Formula, Symmetry, System, Method, Theoretical electronic band gap [eV], experiment
Au2ThP2, "P-3m1, #164", -, DFT-HSE06, 0.46, -
UPdO4, "I4/mmm, #139", -, DFT-HSE06, 1.69, -
zinc-blende SiC, -, -, HSEsol, 2.19, "band gap 2.3 eV (β, sphalerite, 298 K)"
ordered CdI1.5Cl0.5, "R-3m, #166", -, HSE06@PBE, 2.79, -
ThTl2Cl6, "P312, #149", -, DFT-HSE06, 4.02, -
LaCuO2, C2/m, -, DFT-HSE06, 3.88, -
CsCl-type RbBr, -, -, HSEsol, 5.24, RbBr (Fm-3m): band gap 7.7 eV (single crystal)
GaTl2KF6, "Fm-3m, #225", -, DFT-HSE06, 5.93, -
MnRbF5, "C2/c, #15", -, r2SCAN+U, 2.34, -
Ta2O5(010) surface, "Cmmm, #65", d_slab = 13.0 Å, HSE06@PBE, 2.79, "bulk Ta2O5 (Amm2): band gap 4.0 eV (powder, diffuse reflectance)"
La2PtSi6, Amm2, "-2.4% biaxial strain in the (001) plane, other dimensions held", DFT-PBE, 0.00, -
PbCdCa, "P-62m, #189", -, DFT-HSE06, 0.00, -
ThSnI6, P-31c, -, DFT-HSE06, 2.34, -
HfCaTl2S4, "C2/c, #15", -, DFT-HSE06, 1.76, -
B3 AlAs, -, +1.5% uniaxial strain parallel to [111], DFT-PBEsol, 1.29, "unstrained AlAs (zincblende, F-43m): band gap 2.15 eV (298 K)"
NIO5, "Cm, #8", -, DFT-HSE06, 3.55, -
NbSiSeBr7, "C2, #5", NM calculation, r2SCAN+D4, 1.78, -
AlKTe2, "I-42d, #122", -, DFT-HSE06, 3.04, -
ScAlN2, P3m1, -, DFT-HSE06, 4.12, -
CoLaN, "Cmcm, #63", -, DFT-r2SCAN, 0.00, -
BaB2C2, "I4/mcm, #140", -, DFT-HSE06, 0.41, -
InCo4KAs4, "P4/mmm, #123", -, DFT-r2SCAN, 0.00, -
YCuW2O8, P-1, -, DFT-HSE06, 2.58, -
ZrSiC2, P3m1, -, PBE0, 2.17, -